Computed values

As measured, IrTe2 (C2/m) has a Sommerfeld coefficient of 1.8 mJ/(mol K²) (at low temperatures, from the heat capacity, on a polycrystal). 1T-iridium ditelluride was studied in r2SCAN, where its superconducting energy gap equals 0.81 meV, its spread in the pairing gap Δ equals 30 %, its superconducting London penetration depth equals 57 nm, its coherence length in the superconducting state equals 81 nm, its electronic heat capacity coefficient renormalised by electron-phonon coupling equals 8.2 mJ/(K² mol of formula units) and its N_↑(EF) + N_↓(EF) equals 0.61 per eV per atom. In the lab, LaPt5 (P6/mmm) shows a Sommerfeld coefficient of 13.98 mJ/(mol K²) (CaCu5 type, polycrystal, low-temperature calorimetry). LaPt5 [P6/mmm] was studied in PBEsol+SOC, where its superconducting energy gap equals 0.047 meV, its superconducting London penetration depth equals 58 nm, its coherence length in the superconducting state equals 1300 nm, its electronic heat capacity coefficient renormalised by electron-phonon coupling equals 14 mJ/(K² mol of formula units), its N_↑(EF) + N_↓(EF) equals 0.70 per eV per atom and its ωp equals 4.1 eV. As measured, SrBi3 (Pm-3m) has a Sommerfeld coefficient of 10.24 mJ/(mol K²) (from the heat capacity, on a single crystal). SrBi3 [Pm-3m] was studied in r2SCAN, where its superconducting energy gap equals 0.87 meV, its spread in the pairing gap Δ equals 34 %, its superconducting London penetration depth equals 46 nm, its coherence length in the superconducting state equals 110 nm, its electronic heat capacity coefficient renormalised by electron-phonon coupling equals 9.8 mJ/(K² mol of formula units) and its N_↑(EF) + N_↓(EF) equals 0.44 per eV per atom. Experimentally, LaRhSn (P-62m) has a Sommerfeld coefficient of 11.16 mJ/(mol K²) (from the heat capacity, on a single crystal). Within PBEsol+SOC, LaRhSn [P-62m] is found to have a superconducting energy gap of 0.54 meV, a spread in the pairing gap Δ of 39 %, a superconducting London penetration depth of 99 nm, a coherence length in the superconducting state of 57 nm, an electronic heat capacity coefficient renormalised by electron-phonon coupling of 11 mJ/(K² mol of formula units) and a N_↑(EF) + N_↓(EF) of 0.91 per eV per atom. Experimentally, CaPd2Ge2 (I4/mmm) has a Sommerfeld coefficient of 8.8 mJ/(mol K²) (from 0.45 to 4.0 K, from the heat capacity, on a single crystal). Within r2SCAN, CaPd2Ge2 [I4/mmm] is found to have a superconducting energy gap of 0.25 meV, a spread in the pairing gap Δ of 57 %, a superconducting London penetration depth of 45 nm, a coherence length in the superconducting state of 340 nm, an electronic heat capacity coefficient renormalised by electron-phonon coupling of 9.3 mJ/(K² mol of formula units) and a N_↑(EF) + N_↓(EF) of 0.50 per eV per atom. When ScB2 (P6/mmm) is measured, the Sommerfeld coefficient is 2.199 mJ/(mol K²). AlB2-type scandium diboride was studied in r2SCAN, where its superconducting energy gap equals 0.016 meV, its superconducting London penetration depth equals 41 nm, its coherence length in the superconducting state equals 6600 nm, its electronic heat capacity coefficient renormalised by electron-phonon coupling equals 2.6 mJ/(K² mol of formula units), its N_↑(EF) + N_↓(EF) equals 0.28 per eV per atom and its ωp equals 5.6 eV.